Simulation summary

formula	symmetry	case	functional	remark	E_form [eV per atom]	experiment
Al1 Co5	#123	-	PET-OMat-S (machine-learned potential)	-	-0.11	-
Ba1 Cu1 O1 Se1	#129	non-spin-polarized	r2SCAN	-	-1.38	-
Bi1 Cu2	#194	-	r2SCAN	-	0.41	-
Na4Be4AsP3	I4mm	-	r2SCAN-L	-	-0.53	-
Cs1 Si2	#164	-	optB86b-vdW	-	-0.03	-
N3 Nb2 Ti1	#186	-	r2SCAN	-	-1.11	-
antimony selenoiodide (SbSeI)	#62	-	r2SCAN+rVV10, corrected for spin-orbit coupling	-	-0.35	formation enthalpy = -77.31 kJ/mol (powder, 298 K, electromotive force)
cubic perovskite BZO	-	-	B3LYP	-	-3.59	formation enthalpy = -1780 kJ/mol (298 K, Barin's thermochemical tables)
Ba2 F6 Mg1	#164	-	r2SCAN0	-	-4.16	-
Li2 Pu1 S4 Tl2	#12	-	r2SCAN	-	-1.26	-
Hg1 Pb3 S1 Se3	#8	-	r2SCAN	-	-0.55	-
Ni3Sn	I4/mmm	-	HSE06	doubtful: it includes the strain energy of another functional's geometry	-0.16	Ni3Sn (LT, P63/mmc): formation enthalpy = -99.6 kJ/mol, or -0.258 eV/atom (298 K, nominal composition Ni0.74Sn0.26, tin solution calorimetry)
ZrTeO5	C2/c	-	r2SCAN	-	-2.17	-
Al2 Ca1 Mn1 O6	#14	-	r2SCAN+U+rVV10	-	-2.98	-
C1 Ga1 Nb1 Ti1	#186	-	r2SCAN	-	-0.79	-
silver bismuth telluride (AgBiTe2)	#160	-	PBEsol	-	0.05	-